[optB88-vdW] NbVFe [Imma] (remark: doubtful: it includes the strain energy of another functional's geometry): formation energy = -0.2 eV/atom
[DFT-r2SCAN] GaAuMgSc [F-43m, cubic]: formation energy = -0.6 eV/atom
[DFT-HSE06] beta-Nb2N [P-31m]: formation energy = -1.1 eV/atom [observed: formation enthalpy -255.6 kJ/mol (298.15 K, combustion bomb calorimetry)]
[TM] Ag2S3 [Fdd2] (remark: doubtful: it includes the strain energy of another functional's geometry): formation energy = 0.2 eV/atom
[r2SCAN+rVV10] Sn2Pt2S4Te3Se [Cm] (remark: doubtful: it includes the strain energy of another functional's geometry): formation energy = -0.4 eV/atom
[DFT-r2SCAN] FeBaN3 [Pmc2_1, orthorhombic]: formation energy = -0.4 eV/atom
[DFT-r2SCAN] Sn3TeSe5 [P3m1, trigonal] (remark: doubtful: it includes the strain energy of another functional's geometry): formation energy = -0.4 eV/atom
[DFT-HSE06] HfMg2GeO6 [R3, rhombohedral], R3 order with 54% unlike pairs: formation energy = -2.7 eV/atom
[r2SCAN+rVV10] TlY2Te [Cmcm, orthorhombic]: formation energy = -1.1 eV/atom
[DFT (LDA)] Cu8Ir [I4/mmm, tetragonal] (remark: doubtful: it includes the strain energy of another functional's geometry): formation energy = 0.1 eV/atom
[DFT-r2SCAN] GaMgY [P-62m, hexagonal]: formation energy = -0.6 eV/atom
[DFT (LDA)] SiGe3S4 [Cm, monoclinic]: formation energy = -0.3 eV/atom
[DFT-r2SCAN] Na3Rh2VS6 [C2/m]: formation energy = -1.0 eV/atom
[DFT-r2SCAN] Rh3MgSr4O12 [Im-3m, cubic]: formation energy = -2.0 eV/atom
[mBEEF] GaAlZn3CdAg2S8 [P1, triclinic] (remark: doubtful: it includes the strain energy of another functional's geometry): formation energy = -0.8 eV/atom
[OFR2] Sr2CuAl [R3m]: formation energy = -0.2 eV/atom